Computed values

According to r²SCAN, FeMn (Cmmm) (-1.2% (010) biaxial strain) (remark: doubtful: it relaxed to a cell whose proportions differ from the given one's by over 8%) has a magnetic moment of 3.19 μB/atom.
According to r²SCAN, Pt6CuGa (Fm-3m) has a formation energy of -0.28 eV/atom.
According to r²SCAN, Zr<sub>2</sub>Sc<sub>3</sub> (C2/m) has a plasma frequency of 2.18 eV, a rms Fermi velocity of 2.36 ×10⁵ m/s, a resistivity times mean free path of 26.2 ×10⁻¹⁶ Ω m², a lowest plasma frequency of 1.69 eV, a highest plasma frequency of 2.79 eV and a resistivity times mean free path along best axis of 17.2 ×10⁻¹⁶ Ω m².
At the r²SCAN level, NbIr2Cu (I4/mmm) shows a mean interband ε2 from 800 to 2500 nm of 38.
At the r²SCAN level, Li substituting for Ag in AgAl6 (R-3m) (1 in 4) shows a substitution energy of -0.42 eV.
At the r2SCAN shifted to the HSE06 gap + SOC level, AuFrPo (Pmma) shows a computed onset above band gap of 0.03 eV, an onset of direct absorption at 10 per μm of 2.06 eV, a direct absorption at 589 nm of 12 per μm and an efficiency of an ideal solar cell 0.5 μm thick by direct absorption of 31.2 %.
At the LDA level, a (10-10)-oriented PdCo<sub>5</sub> surface (P-3m1) (6.6 Å thick layer) (remark: doubtful: it includes the strain energy of another functional's geometry) shows a surface energy of 2.91 J/m2.
According to r2SCAN+rVV10, Lu<sub>2</sub>EuSe<sub>4</sub> (Pnma) has a mean Bader basin volume (Eu) of 20.6 Å³, a mean Bader basin volume (Lu) of 14.4 Å³ and a mean Bader basin volume (Se) of 32.7 Å³.
At the r²SCAN level, MoYN<sub>3</sub> (Ama2) (at a temperature of 600 K) shows a lattice thermal conductivity of 2.9 W/(m K), an isotopically pure lattice thermal conductivity of 2.9 W/(m K), a lattice thermal conductivity in 100 nm grains of 2.3 W/(m K), a lattice thermal diffusivity of 1.1 mm²/s, an isochoric heat capacity of 2.58 MJ/(m³ K) and a heat capacity weighted anharmonic linewidth percent of frequency of 5.1.
According to r2SCAN+U, UScSr<sub>2</sub>O<sub>6</sub> (P2<sub>1</sub>/c) has a mean Bader basin volume (Sr) of 16.6 Å³, a mean Bader basin volume (Sc) of 8.4 Å³, a mean Bader basin volume (U) of 14.9 Å³ and a mean Bader basin volume (O) of 14.5 Å³.
When Fe17Y2 (R-3m) is measured, the saturation moment per atom is 1.737 μB (10 K, neutron powder diffraction). At the r²SCAN level, rhombohedral Fe<sub>17</sub>Y<sub>2</sub> (R-3m) shows a magnetic moment of 2.26 μB/atom.
According to r2SCAN+rVV10, C<sub>9</sub>H<sub>14</sub>N<sub>2</sub>O<sub>2</sub>S (P-1) has an energy above hull of 143 meV/atom, a cohesive energy of 4.56 eV/atom and a density of 1.44 g/cm³.
According to HSE12, YRhNi2 (C2/m) (remark: doubtful: it relaxed to a cell whose proportions differ from the given one's by over 8%) has a computed band gap of 0.00 eV.
According to r²SCAN, Nb<sub>2</sub>ZrC<sub>2</sub> (Immm) has a density of states within about 0.2 eV of the Fermi level of 0.297 states/eV per atom.
According to r²SCAN, Zn<sub>5</sub>Ag<sub>6</sub>Mg (Cmmm) has an interband ε2 (0.5 eV) of 62, an interband ε2 (0.75 eV) of 14, an interband ε2 (1 eV) of 5.2, an interband ε2 (1.25 eV) of 2.6, an interband ε2 (1.5 eV) of 1.6 and an interband ε2 (2 eV) of 3.3.
According to r²SCAN, a (100)-oriented In<sub>3</sub>MgBa surface (I-4m2) (9.5 Å thick layer) has a density of states within about 0.2 eV of the Fermi level of 0.425 states/eV per atom.
At the r2SCAN+rVV10 with HSE06 band edges level, HfSe3 on Bi2Te3 shows an electron barrier from the lower sheet into the upper of 0.338 eV.
At the r²SCAN level, RuCaO<sub>4</sub> (Pbcn) shows a shear modulus of 22.0 GPa, a Young's modulus of 60.9 GPa, a Poisson ratio of 0.38, a density of 4.32 g/cm³, a hydrostatic bulk modulus of 77.7 GPa and a universal anisotropy index of 4.8.
According to r²SCAN, Ag₂SmSi₂ (I4/mmm) has a plasma energy of 4.4 eV, a root mean square Fermi speed of 0.85 ×10⁶ m/s, a coupling weighted logarithmic mean phonon energy of 17 meV, a coupling weighted root mean square phonon energy of 23 meV, a lambda times mean square phonon energy of 110 meV² and a phonon energy below which half of lambda lies of 14 meV.
At the r2SCAN and PBEsol+U level, RuBiO<sub>4</sub> (P2<sub>1</sub>/c) shows a strongest infrared line of 446 cm-1, a strongest infrared line's intensity of 1715 km/mol, a total infrared intensity of 15250 km/mol and a highest polar longitudinal frequency of 711 cm-1.
According to PBE0, TaLaO<sub>4</sub> (I4<sub>1</sub>/a) has a computed band gap of 7.15 eV.
At the r²SCAN level, TaCuAg<sub>2</sub>Te<sub>4</sub> (P-42m) (temperature: 300) shows a lattice thermal conductivity in its best direction at 300 K by the Boltzmann equation in r2SCAN of 3.19 W/(m K), a mean lattice thermal conductivity with one isotope of each element at 300 K by the Boltzmann equation in r2SCAN of 2.67 W/(m K), a share of the heat-carrying phonons' scattering that is by four-phonon collisions at 300 K by the Boltzmann equation in r2SCAN of 15.9 %, a free path beyond which half of the heat is carried at 300 K by the Boltzmann equation in r2SCAN of 116.9 nm, a lattice thermal conductivity along a at 300 K by the Boltzmann equation in r2SCAN of 2.38 W/(m K) and a lattice thermal conductivity along b at 300 K by the Boltzmann equation in r2SCAN of 2.38 W/(m K).
At the r2SCAN with HSE06 band edges level, the oxygen self-interstitial in V<sub>2</sub>Bi<sub>4</sub>O<sub>11</sub> (P-1) (Δμ at the growth limit of lowest defect ΔH<sub>f</sub>) (remark: further charges may be stable) shows a formation energy with Fermi level at valence band top (charge +2) of 0.32 eV, a formation energy with Fermi level at valence band top (charge +1) of 1.27 eV, a formation energy with Fermi level at valence band top (charge 0) of 2.26 eV and a formation energy with Fermi level at valence band top (charge -2) of 4.18 eV.
According to r²SCAN, Hf<sub>2</sub>CuLaN<sub>4</sub> (Cmcm) (at a temperature of 300 K) has a frequency below which heat is carried (50%) of 69 cm-1 and a frequency below which heat is carried (90%) of 202 cm-1.